First-principles data

In the lab, unstrained CaF2 (Fm-3m) shows an exciton binding energy of 1 eV (single crystal, from exciton peak to conduction band bottom, spectra accuracy about 0.6 eV, X-ray emission/quantum yield spectra) and a refractive index of 1.434 (average index). We ran HSE06+BSE on fluorite CaF<sub>2</sub> (+1% strain applied along the [110] axis) and found that its E<sub>b</sub>^exc of the direct-exciton ground state is 1.317 eV, its lowest dipole-allowed exciton energy is 8.338 eV and its RI at 589 nm (incl. excitons) is 1.573. We ran HSE06+BSE on ordered Cs<sub>0.5</sub>Rb<sub>0.5</sub>HCl<sub>2</sub> (space group I422, no. 97) (at a pressure of 1 GPa) and found that its E<sub>b</sub>^exc of the direct-exciton ground state is 0.959 eV, its lowest dipole-allowed exciton energy is 5.858 eV and its RI at 589 nm (incl. excitons) is 1.769. We ran HSE06+BSE on MgO<sub>2</sub> (space group Pnnm, no. 58) and found that its E<sub>b</sub>^exc of the direct-exciton ground state is 3.445 eV. We ran G0W0+BSE on Ba<sub>2</sub>ScTaO<sub>6</sub> (space group I4/mmm, no. 139) (with the lattice vectors of Ba<sub>2</sub>YTaO<sub>6</sub>) and found that its E<sub>b</sub>^exc of the direct-exciton ground state is 0.483 eV and its RI at 589 nm (incl. excitons) is 2.195. When unstrained Cs2SiF6 (Fm-3m) is measured, the refractive index is 1.39 (at 589.3 nm). When Cs<sub>2</sub>SiF<sub>6</sub> (space group Fm-3m, no. 225) (with the lattice vectors of Cs<sub>2</sub>GeF<sub>6</sub>) is calculated with G0W0+BSE, the E<sub>b</sub>^exc of the direct-exciton ground state is 1.687 eV and the RI at 589 nm (incl. excitons) is 1.420. We ran HSE06+BSE on C<sub>8</sub>H<sub>14</sub>O<sub>6</sub>Se<sub>2</sub> (space group P-1, no. 2) (with the lattice vectors of C<sub>8</sub>H<sub>14</sub>O<sub>6</sub>S<sub>2</sub>) and found that its E<sub>b</sub>^exc of the direct-exciton ground state is 2.764 eV, its lowest dipole-allowed exciton energy is 3.758 eV and its RI at 589 nm (incl. excitons) is 1.814. We ran HSE06+BSE on K2NaLaF6 (space group I4/m) (-1.5% biaxial strain in the (001) plane) (remark: doubtful) and found that its E<sub>b</sub>^exc of the direct-exciton ground state is 2.801 eV, its lowest dipole-allowed exciton energy is 6.513 eV and its RI at 589 nm (incl. excitons) is 1.482. When Sr<sub>2</sub>AlNbO<sub>6</sub> (space group Fm-3m, no. 225) is calculated with HSE06+BSE, the E<sub>b</sub>^exc of the direct-exciton ground state is 0.756 eV and the RI at 589 nm (incl. excitons) is 2.202. We ran HSE06+BSE on alpha-CF4 (space group C2/c) (at 0.5 GPa) and found that its E<sub>b</sub>^exc of the direct-exciton ground state is 3.387 eV, its lowest dipole-allowed exciton energy is 9.696 eV and its RI at 589 nm (incl. excitons) is 1.354. Experiment gives Kr (solid, Fm-3m) an exciton binding energy of 1.5 eV (Frenkel exciton, gap minus lowest exciton energy) and a refractive index of 1.367 (at 589 nm, 67 K). We ran HSE06+BSE on Kr (space group Pm-3n, no. 223) and found that its E<sub>b</sub>^exc of the direct-exciton ground state is 2.054 eV, its lowest dipole-allowed exciton energy is 6.399 eV and its RI at 589 nm (incl. excitons) is 1.432. When MgCa3O4 (space group Pmmm) is calculated with HSE06+BSE, the E<sub>b</sub>^exc of the direct-exciton ground state is 0.644 eV, the lowest dipole-allowed exciton energy is 5.064 eV and the RI at 589 nm (incl. excitons) is 1.919. In the lab, CO2 (solid, Pa-3) at ambient pressure shows a refractive index of 1.41 (at 589 nm). When CO<sub>2</sub> (space group Pbcn, no. 60) (at a pressure of 3 GPa) is calculated with G0W0+BSE, the E<sub>b</sub>^exc of the direct-exciton ground state is 4.033 eV and the RI at 589 nm (incl. excitons) is 1.509. We ran HSE06+BSE on H<sub>5</sub>NBr<sub>2</sub> (space group Imm2, no. 44) (at a pressure of 4 GPa) and found that its E<sub>b</sub>^exc of the direct-exciton ground state is 0.980 eV, its lowest dipole-allowed exciton energy is 5.232 eV and its RI at 589 nm (incl. excitons) is 1.918. When Na<sub>2</sub>H<sub>2</sub>ClF<sub>3</sub> (space group Pm, no. 6) (+1.5% biaxial strain parallel to (001)) is calculated with HSE06+BSE, the E<sub>b</sub>^exc of the direct-exciton ground state is 1.562 eV, the lowest dipole-allowed exciton energy is 4.683 eV and the RI at 589 nm (incl. excitons) is 1.476. We ran HSE06+BSE on SrNbNO<sub>2</sub> (space group P4mm, no. 99) and found that its E<sub>b</sub>^exc of the direct-exciton ground state is 0.366 eV and its RI at 589 nm (incl. excitons) is 2.316. We ran G0W0+BSE on SO<sub>3</sub> (space group P2<sub>1</sub>/c, no. 14) (+1% biaxial strain parallel to (010)) and found that its E<sub>b</sub>^exc of the direct-exciton ground state is 2.370 eV, its lowest dipole-allowed exciton energy is 7.879 eV and its RI at 589 nm (incl. excitons) is 1.590. Experimentally, Na2WO4 (Fd-3m) has a refractive index of 1.679 (powder, at 589 nm, grain immersion). We ran HSE06+BSE on Na<sub>2</sub>WO<sub>4</sub> (space group I-42m, no. 121) and found that its E<sub>b</sub>^exc of the direct-exciton ground state is 3.194 eV, its lowest dipole-allowed exciton energy is 3.709 eV and its RI at 589 nm (incl. excitons) is 1.635. Experimentally, TeO2 (P41212) has a refractive index of 2.26 (at 633 nm). When paratellurite (TeO<sub>2</sub>) is calculated with HSE06+BSE, the E<sub>b</sub>^exc of the direct-exciton ground state is 0.471 eV, the reflectance R at λ = 589 nm is 18.59 % and the refractive index at a wavelength of 589 nm is 2.516. When As<sub>2</sub>SO<sub>5</sub> (space group Cm, no. 8) (at a pressure of 5 GPa) is calculated with HSE06+BSE, the E<sub>b</sub>^exc of the direct-exciton ground state is 0.411 eV, the lowest dipole-allowed exciton energy is 3.745 eV and the RI at 589 nm (incl. excitons) is 2.300. In experiments on BN (cubic, F-43m) at ambient pressure, the refractive index is 2.11 (at 500 nm, 298 K). In experiments on BN (hexagonal, P63/mmc) at ambient pressure, the exciton binding energy is 130 meV. We ran HSE06+BSE on rhombohedral BN (at a pressure of 1.5 GPa) and found that its E<sub>b</sub>^exc of the direct-exciton ground state is 0.789 eV, its lowest dipole-allowed exciton energy is 5.250 eV and its RI at 589 nm (incl. excitons) is 2.228. When KSeO<sub>4</sub> (space group P-1, no. 2) is calculated with HSE06+BSE, the E<sub>b</sub>^exc of the direct-exciton ground state is 3.256 eV and the lowest dipole-allowed exciton energy is 4.124 eV. In experiments on unstrained CaMoO4 (powellite, tetragonal, I41/a), the refractive index is 1.974 (at 589 nm). We ran HSE06+BSE on scheelite-type CaMoO<sub>4</sub> (+1% biaxial strain parallel to (001)) and found that its E<sub>b</sub>^exc of the direct-exciton ground state is 1.396 eV, its lowest dipole-allowed exciton energy is 3.812 eV and its RI at 589 nm (incl. excitons) is 2.102. When ordered Cs<sub>0.25</sub>Rb<sub>0.25</sub>K<sub>0.5</sub>Cl (space group P2/m, no. 10) is calculated with HSE06+BSE, the E<sub>b</sub>^exc of the direct-exciton ground state is 1.093 eV, the lowest dipole-allowed exciton energy is 5.104 eV, the onset of the high-absorption region (α ≥ 10/μm) is 4.910 eV, the reflectance R at λ = 589 nm is 6.674 % and the refractive index at a wavelength of 589 nm is 1.697. When AgSnCl3 (space group P1) is calculated with G0W0+BSE, the E<sub>b</sub>^exc of the direct-exciton ground state is 0.771 eV, the lowest dipole-allowed exciton energy is 4.047 eV and the RI at 589 nm (incl. excitons) is 2.079.